According to DD-PBE0, BrCsF₂Sn (Cm) (+0.75% uniaxial strain along [010]) has a calculated lowest direct band-gap energy E_dir of 5.101 eV.
According to HSE06@PBE, BaAl2ZrO6 (P4/mmm) (at 5 GPa) has a calculated lowest direct band-gap energy E_dir of 4.081 eV.
According to M06-SX, Cd₂Pb₄SSe₄Te (C2) (-1.6% biaxial strain in the (100) plane) has a calculated lowest direct band-gap energy E_dir of 1.117 eV.
At the r2SCAN0 level, CaO₅Ti₂ (P-1) shows a calculated lowest direct band-gap energy E_dir of 5.640 eV and an optical transition energy (median) of 9.600 eV.
According to HSE06, BeSe₂Zn (P-4m2) has a calculated lowest direct band-gap energy E_dir of 3.531 eV.
At the HSE06 level, As₂Ge₂Te₅ (P-3m1) (-2.25% uniaxial strain along [11-20], other dimensions held) (remark: doubtful) shows a calculated lowest direct band-gap energy E_dir of 0.513 eV.
According to PBEsol, a (11-20)-oriented surface of CaHgI₂ (R-3m) (15.4 Å film) (remark: doubtful: this method may have relaxed the cell to another structure than the given one) has a calculated lowest direct band-gap energy E_dir of 2.986 eV.
According to PBEsol, C13H11Br2N2Sb (Cm) has a calculated lowest direct band-gap energy E_dir of 1.984 eV.
According to HSE06, AuCuS (Cmcm) (on the lattice of AgCuS) has a calculated lowest direct band-gap energy E_dir of 1.393 eV.
In the lab, Bi2OS2 (P4/nmm) shows a band gap of 0.99 eV (tetragonal layered, CeOBiS2 type, powder, diffuse reflectance). At the HSE12+SOC level, Bi2OS2 (P4/nmm) shows a calculated lowest direct band-gap energy E_dir of 0.685 eV.
According to HSE06, BaO₃Sn₂ (C2/c) (at 2 GPa) has a calculated lowest direct band-gap energy E_dir of 2.236 eV.
According to QSGW, MgAl2Se4 (I-42m) (+3% biaxial strain in the (001) plane) has a calculated lowest direct band-gap energy E_dir of 3.937 eV.
At the GW (G₀W₀@r2SCAN) level, LaO₆TaZr (P-31c) (on the lattice of LaTiTaO6) shows a calculated lowest direct band-gap energy E_dir of 6.359 eV.
According to HSE06, PbSe₂Sr (R-3m) has a calculated lowest direct band-gap energy E_dir of 2.134 eV.
According to r2SCAN0, Ga₄Sb₂SeSn (I-42m) has a calculated lowest direct band-gap energy E_dir of 1.351 eV.
According to DD-r2SCANH, AlGa₂InP₄ (P-42m) (+0.5% biaxial strain in the (001) plane) has a calculated lowest direct band-gap energy E_dir of 2.195 eV.
At the HISS level, a (100)-oriented surface of Cl₂Rb (I4/mmm) (4.5 Å film) shows a calculated lowest direct band-gap energy E_dir of 4.626 eV.
In the lab, unstrained Ag2ZnSiS4 (monoclinic, Pc) shows a band gap of 3.28 eV (direct). According to SCAN0, Ag2ZnSiS4 (Pc) (+3% uniaxial strain along [010], other dimensions held) has a calculated lowest direct band-gap energy E_dir of 3.902 eV.
According to HSE06, a (11-20)-oriented surface of Al₂B₂P₃Sb (R3m) (7.3 Å film) has a calculated lowest direct band-gap energy E_dir of 1.558 eV.
At the PBEsol level, AlInN₄Sc₂ (P4mm) (+1.5% biaxial strain in the (001) plane) shows a calculated lowest direct band-gap energy E_dir of 0.373 eV.
According to HSE06, H₆IrK₂Na (Fm-3m) (-0.8% biaxial strain in the (110) plane) has a calculated lowest direct band-gap energy E_dir of 3.916 eV.
According to HSE06+D3(BJ), cyclododecasulfur (S) (+1.5% biaxial strain in the (001) plane) has a calculated lowest direct band-gap energy E_dir of 3.451 eV.
At the HSE06 level, Cd₅S₅TeZn (P3m1) shows a calculated lowest direct band-gap energy E_dir of 0.710 eV and a hole eff. mass (directional harmonic avg.) of 0.343 m₀.
At the HSE06 level, Cu2ScInO4 (R-3m) shows a calculated lowest direct band-gap energy E_dir of 2.844 eV, a G_Hill of 45.54 GPa, a Young's modulus E in the Hill approximation of 123.5 GPa, a stiffness matrix element C11 of 209.5 GPa, a stiffness matrix element C12 of 75.61 GPa and a stiffness matrix element C13 of 100.1 GPa.